Calculated properties

## Sr8N4S (F-43m), (100) surface, ending in 2 Sr over 2 N, from the bulk band edges
HSE06 results
surface electron affinity: 1.66 eV

## BN (F-43m), C on N's site next to Si on B's site
PBE0 results
association energy (isolated defects minus complex) for (C$_{N}$-Si$_{B}$)$^{+1}$ from C$_{N}^{0}$ + Si$_{B}^{+1}$: 0.05 eV
association energy (isolated defects minus complex) for (C$_{N}$-Si$_{B}$)$^{0}$ from C$_{N}^{-1}$ + Si$_{B}^{+1}$: 1.04 eV

## Zn$_2$Sn$_2$As$_3$N (#5), hydrogen at an interstitial site
r2SCAN with HSE06 band edges results
E(0/+1) - E$_{VBM}$: 0.28 eV
E$_{CBM}$ - E(0/+1): 0.00 eV

## CrCoP (#62), neutral missing phosphorus atom, P-rich regime
r2SCAN results
E$_f$: 3.63 eV

## Na3AgO2 (Ibam)
r2SCAN results
Ag–O nearest-neighbor distance: 2.09 Å
Na–O nearest-neighbor distance: 2.35 Å

## vacancy-ordered double perovskite Rb2TeBr6 (Fm-3m), electrons
HSE06+SOC results
Seebeck coefficient at 900 K and a carrier concentration of 1e+18 cm⁻³: -639 μV K⁻¹
Seebeck coefficient at 900 K and a carrier concentration of 1e+19 cm⁻³: -441 μV K⁻¹
Seebeck coefficient at 900 K and a carrier concentration of 1e+20 cm⁻³: -248 μV K⁻¹
Seebeck coefficient at 900 K and a carrier concentration of 1e+21 cm⁻³: -77 μV K⁻¹

## hexagonal YPdAl (P-62m), neutral Al vacancy, Al-rich
r2SCAN results
unrelaxed E$_{form}$: 2.15 eV
total magnetic moment change ΔM: 0.0 μ_B

## KSbI4 (C2/m)
HSE06 results
theoretical E$_{gap}$: 2.04 eV

## Pt5NiPdSi2 (I-4m2), +0.5% biaxial strain in the (001) plane
r2SCAN results
strain component in the direction normal to (001): -0.724 %

## BeMnO$_2$ (#122)
PBEsol results
remark: not the ground state
min. optical phonon freq. at Γ (imag. as negative): 178.6 cm⁻¹

## 3R-CaSi2 (R-3m)
r2SCAN results
λ$_{ep}$: 0.14
relative contribution of the three lowest phonon branches to λ: 27 %
superconducting critical temperature T$_c$: 0.00 K
T$_c$ (anisotropic): 0.00 K
renormalized Sommerfeld coefficient γ$_0$(1 + λ$_{ep}$): 2.2 mJ/(K² mol of formula units)
spin-summed density of states at the Fermi energy: 0.27 per eV per atom
observed: CaSi2 (α-ThSi2 type, I41/amd): superconducting temperature = 1.58 K

## CdI2-type CoBr$_2$
r2SCAN+D4 results
Co spin moment: 2.58 μ_B
observed: ordered moment = 2.8 μB (for Co, by neutron diffraction)

## FeRhIrPd (#99)
r2SCAN results
elastic shear modulus: 111 GPa
Young's modulus of elasticity: 288 GPa
Poisson's ratio: 0.29
calculated density: 13.7 g/cm3
K: 233 GPa
universal anisotropy index (5G_V/G$_R$ + K$_V$/K$_R$ − 6): 0.39

## LaMgSiPS$_6$ (#146)
an estimate of Ce³⁺'s light (r2SCAN+U ΔSCF and a learned potential's force constants, scaled to measurement) results
estimated Ce³⁺ 5d→4f emission energy: 2.29 eV

## interface of GaAs$_{1-x}$Sb$_x$ (x = 0.375) with AlAs$_{1-x}$Sb$_x$ (x = 0.375), strained to InP (001)
HSE06+SOC results
ΔE$_c$ (AlAs$_{0.625}$Sb$_{0.375}$ relative to GaAs$_{0.625}$Sb$_{0.375}$): 0.404 eV
ΔE$_v$ (GaAs$_{0.625}$Sb$_{0.375}$ relative to AlAs$_{0.625}$Sb$_{0.375}$): 0.481 eV
theoretical bandgap of GaAs$_{0.625}$Sb$_{0.375}$: 0.637 eV
theoretical bandgap of AlAs$_{0.625}$Sb$_{0.375}$: 1.523 eV

## ZrVFe (120) (#38)
r2SCAN results
surface energy: 2.34 J/m²